First-principles data

| formula | space group | method | formation energy per atom [eV per atom] | measured |
|---|---|---|---|---|
| Li4O5Te | I4/m | HSE06 | -1.77 | - |
| CuTi6Zn2 | I4/mmm | PBEsol | -0.14 | - |
| LiIO3 | Pna21 | r2SCAN | -1.00 | LiIO3 (P63): formation enthalpy -503 kJ/mol (298 K) |
| C2TaZr | P-6m2 | PW91 | -0.69 | - |
| CsCl-type HgLi | - | PET-OMAD-S (machine-learned potential) | -0.43 | formation enthalpy -87 kJ/mol (291 K, thermochemical data quoted from Bichowsky and Rossini) |
| BaCeN2 | P6_3/mmc | r2SCAN | -1.28 | - |
| InO3V | Cc | r2SCAN+U | -2.18 | - |
| Ca2MgSi2O7 | P-1 | HSE06 | -3.03 | Ca2MgSi2O7 (akermanite, P-421m): formation enthalpy -3877.2 kJ/mol (298 K) |
| BSc3Te | Pm-3m | r2SCAN+rVV10 | -0.67 | - |
| ScThS3 | Cmcm | r2SCAN+rVV10 | -2.27 | - |
| InSiTe3 | R-3 | r2SCAN+rVV10 | -0.30 | - |
| CoO6Se2Zn | Pnn2 | r2SCAN+U | -1.12 | - |
| trirutile LiNbO6W | - | HSE06 | -2.41 | - |
| RhP | Pnma | r2SCAN | -0.69 | - |
| CeCrO6Ta | Cm | PBE | -2.77 | - |
| NaLaSb2 | P-62m | r2SCAN+rVV10 | -0.86 | - |